First-principles data

[PW91] TiIrO4 (Cmmm): formation energy per atom = -2.0 eV/atom
[DFT-PBEsol] tetragonal C3HfTaW (#107): formation energy per atom = -0.5 eV/atom
[DFT-r2SCAN] tetragonal ordered Hf0.5Ti0.5O2 (#115): formation energy per atom = -3.4 eV/atom [experimental value: HfTiO4 (orthorhombic alpha-PbO2 type, disordered, Pbcn): formation enthalpy = -2034 kJ/mol, or -3.513 eV/atom (powder, 298 K, oxide-melt solution calorimetry with tabulated oxide enthalpies)]
[r²SCAN+rVV10] orthorhombic Cl3I2Nb (#31): formation energy per atom = -1.1 eV/atom